According to r2SCAN with HSE06 band edges, the Sc_{Ca} defect in cotunnite-type CaF₂ has a unpaired electrons (charge +1) of 0.00, a unpaired electrons (charge 0) of 1, a unpaired electrons (charge -1) of 2 and a unpaired electrons (charge -2) of 1.
At the r²SCAN level, Y6Mg23Rh in Fm-3m shows a shear modulus of 20.3 GPa, a Young's modulus of 52.7 GPa, a Poisson ratio of 0.30, a density of 2.72 g/cm³, a hydrostatic bulk modulus of 43.2 GPa and a universal anisotropy index of 2.3.
At the r2SCAN+rVV10 level, Bi1 Cd1 Sb1 in P1, triclinic shows a plasma frequency of 5.61 eV, a rms Fermi velocity of 9.73 ×10⁵ m/s, a resistivity times mean free path of 16.6 ×10⁻¹⁶ Ω m², a lowest plasma frequency of 3.89 eV, a highest plasma frequency of 6.65 eV and a resistivity times mean free path along best axis of 12.4 ×10⁻¹⁶ Ω m².
In experiments on TiCo (Pm-3m), the bulk modulus is 154 GPa. According to r²SCAN, CsCl-type TiCo has a bulk modulus of 161 GPa.
At the HSE06 with spin-orbit coupling where it matters, over all directions level, Al1 Ge1 Re1 in I4mm, tetragonal shows a mean electron mass of 0.37 m_e.
At the r2SCAN with HSE06 band edges level, the N_{O} defect in O5 S2 Sm2 Ti2 in I4/mmm, tetragonal (Wyckoff site 8g, x = 0, y = 0.5, z = 0.1) (remark: 4f levels left out) shows a transition level above valence band (0/-1) of 0.01 eV and a transition level below conduction band (0/-1) of 1.97 eV.
At the r2SCAN with HSE06 band edges level, the Ni_{Zn} defect in Hg2 S3 Zn1 in Cmc2₁, orthorhombic (in the growth environment that most promotes this defect) (remark: further charges may be stable) shows a formation energy with Fermi level in mid gap of 0.28 eV.
At the r²SCAN level, Ba12Ag6N in R-3 shows a magnetisation of 0.011 T and a spin polarisation at Fermi level of 14 %.
At the HSE level, Mg14 Ni1 O16 Sr1 in Pmmm, orthorhombic shows a sizes of the largest moments within atomic spheres (Ni) of 1.66 μB.
At the DFT-LDA level, the neutral Ga_{Sc} defect in Cu2 Ga2 Mg1 Sc1 in P3̄m1, trigonal (36-atom cell, μi = μi(pure element)) (remark: doubtful: it includes the strain energy of another functional's geometry) shows a defect formation energy of 2.27 eV.
At the r2SCAN+U+rVV10 level, F2 Ni1 O6 S2 in P3̄, trigonal shows an energy above hull of 0.0 meV/atom and a density of 3.08 g/cm³.
At the r²SCAN level, Ca1 Ga3 Ge1 in Cm, monoclinic shows a states at the Fermi level of 0.23 per eV per atom.